Computed values

rhombohedral Sr$_2$AsI (R$\bar{3}$m)
functional: PBEsol
total (electronic + ionic) dielectric constant: 12

rhombohedral BaTiO3 (R3m)
functional: r2SCAN+D3(BJ)-ATM
total (electronic + ionic) dielectric constant: 44
measured: static permittivity 500 (trigonal perovskite, 173 to 203 K, approximate, below 100 MHz)

CsAuCdSe2 (Cmme), -0.75% biaxial strain in the (001) plane
functional: r2SCAN
total (electronic + ionic) dielectric constant: 10

RbK2ScBr6 (R3)
functional: PBEsol
total (electronic + ionic) dielectric constant: 6

monoclinic RbKLaYO$_4$ (P2/m)
functional: PBEsol
total (electronic + ionic) dielectric constant: 17

tetragonal Li$_2$BrClF$_8$ (P$\bar{4}$)
functional: PBEsol
total (electronic + ionic) dielectric constant: 5

RbKS (Pnma)
functional: r2SCAN and r2SCAN+rVV10
total (electronic + ionic) dielectric constant: 8

rhombohedral NaLi$_2$BiCl$_6$ (R3)
functional: PBEsol
total (electronic + ionic) dielectric constant: 10

tetragonal ordered Cs$_{0.25}$K$_{0.25}$Rb$_{0.5}$LiTe (I4mm), +0.75% isotropic strain within the (001) plane
functional: PBEsol
total (electronic + ionic) dielectric constant: 9

monoclinic ordered CsNaCdTe$_{1.5}$Se$_{0.5}$ (C2)
functional: r2SCAN
total (electronic + ionic) dielectric constant: 11

Zn4B6O13 (I-43m)
functional: r2SCAN
total (electronic + ionic) dielectric constant: 7
measured: static permittivity 7.24 (on a single crystal)

triclinic NaEu(C$_2$O$_4$)(SO$_3$)·3H$_2$O (P$\bar{1}$)
functional: PBEsol+U
total (electronic + ionic) dielectric constant: 6

NaBrO₃ (sodium bromate) (P2₁3)
functional: r2SCAN0
total (electronic + ionic) dielectric constant: 5
measured: static permittivity 5.7 (298 K, at 1 kHz, constant stress)

ilmenite CdSnO$_3$
functional: r2SCAN
total (electronic + ionic) dielectric constant: 12

ilmenite-type MnGeO$_3$ (R$\bar{3}$)
functional: PBEsol+U
total (electronic + ionic) dielectric constant: 14

chrysoberyl (BeAl$_2$O$_4$)
functional: LDA
total (electronic + ionic) dielectric constant: 9
measured: static permittivity 8.93 (chrysoberyl)

orthorhombic In$_2$GeS$_4$ (Pnma)
functional: r2SCAN
total (electronic + ionic) dielectric constant: 17

monoclinic Rb$_2$HfBr$_4$I$_2$ (C2/m), +1.2% [010] uniaxial strain
functional: PBEsol
total (electronic + ionic) dielectric constant: 8

trigonal Bi$_2$O$_2$S (P$\bar{3}$m1)
functional: r2SCAN
total (electronic + ionic) dielectric constant: 107

tetragonal Ba$_4$SnTe$_5$ (I4)
functional: r2SCAN and r2SCAN+rVV10
total (electronic + ionic) dielectric constant: 22

orthorhombic ordered Mg$_{0.5}$Cd$_{0.5}$S (Pmmn)
functional: PBEsol
total (electronic + ionic) dielectric constant: 22

rhombohedral CuNbF$_6$ (R$\bar{3}$)
functional: r2SCAN
total (electronic + ionic) dielectric constant: 11

cubic Pr$_2$O$_3$ (Ia$\bar{3}$)
functional: r2SCAN
total (electronic + ionic) dielectric constant: 15
measured: Pr2O3 (phase not stated): static permittivity 30 (approximate value, crystalline)

monoclinic SrTiO$_3$ (P2$_1$/m)
functional: r2SCAN
total (electronic + ionic) dielectric constant: 10
measured: SrTiO3 (Pm-3m): static permittivity 310 (293 K)